Calculated properties

Ba₄SbTe₂ (space group No. 141) was studied in r2SCAN+rVV10, where its total spin magnetic moment with spin-orbit coupling equals 0.94 μB per formula unit.
BaAg₂GeS₄ (100) (space group No. 121) (terminated by 2 S over BaAg₂Ge) was studied in r2SCAN, where its shift of the outer S atoms toward the vacuum, relative to the slab midplane equals 0.12 Å.
Mn8O13F3 (space group P1) was studied in HSE06, where its calculated Eg equals 0.06 eV.
Within r2SCAN+rVV10, selenium (Se) (space group No. 19) is found to have a calculated minimum direct energy gap of 1.69 eV. When Se (P3221) is measured, the smallest direct gap is 1.95 eV (at an unstated temperature).
C₉H₉FN₂O (space group No. 2) was studied in r2SCAN+rVV10, where its energy above the hull (EAH) equals 281 meV atom⁻¹, its E_coh per atom equals 4.91 eV atom⁻¹ and its volumetric mass density equals 1.51 g/cm³.
Within r2SCAN+rVV10, Li2CaAt4 (space group C2/m) is found to have a mean Bader effective charge QB of Li of 0.90 e, a mean Bader effective charge QB of Ca of 1.49 e and a mean Bader effective charge QB of At of -0.82 e.
Zn₂SiSe₄ (space group No. 121) (temperature: 300 K) was studied in r2SCAN, where its phonon frequency below which 50% of the heat is carried for a grain size of 100 nm equals 50 cm-1 and its phonon frequency below which 90% of the heat is carried for a grain size of 100 nm equals 91 cm-1.
The (0001) surface plane of lead metagermanate (PbGeO₃) (space group No. 148) was studied in r2SCAN, where its γ_surf equals 0.36 J/m2.
Within r2SCAN, Sr₂AuAl₆Si₄ (strontium gold aluminum silicide) (space group No. 166) is found to have an elastic modulus c11 of 145 GPa, an elastic modulus c12 of 42.5 GPa, an elastic modulus c13 of 36.9 GPa, an elastic modulus c33 of 119 GPa, an elastic modulus c44 of 40.1 GPa and an elastic modulus c14 of 12.2 GPa.
Within r2SCAN+rVV10, BaMg₂Bi₂ intermetallic (space group No. 139) is found to have a calculated min. direct gap (incl. SOC) of 0.25 eV.
Within r2SCAN+rVV10 shifted to the HSE06 gap, Na(H3PO4)(HSO4) (space group P21) is found to have a static index of refraction (electronic only) of 1.53, an ion-clamped dielectric constant of 2.33, a RI at 589 nm of 1.54, a static electronic birefringence of 0.048, a birefringence at a wavelength of 589 nm of 0.049 and an Abbe number Vd of 91.
Within r2SCAN with spin–orbit coupling, CoRh5Pt6 (space group Immm) is found to have an orbital magnetic moment of cobalt with spins along the b axis of 0.096 μ_B.
Within r2SCAN, the (101̄0) surface plane of Li₂In₃Sn₃ intermetallic (space group No. 164) is found to have an E_vac − EF of 3.95 eV.
Within RPBE, LaY₇O₁₂ (lanthanum yttrium oxide) (space group No. 15) (slab: large) is found to have a RPBE-calculated adsorption energy E_ads for OH of 0.67 eV.
Within derived from the RPA on the spins' coupling (on r2SCAN+U's orbitals), CuCrF₈ (copper chromium fluoride) (space group No. 63) is found to have an EFM − E_AFM for the lowest antiparallel configuration (RPA) of 58 meV per magnetic atom.
scheelite-type zirconium germanate (biaxially strained by +0.75% in the (001) plane) was studied in r2SCAN, where its calculated Eg equals 4.52 eV.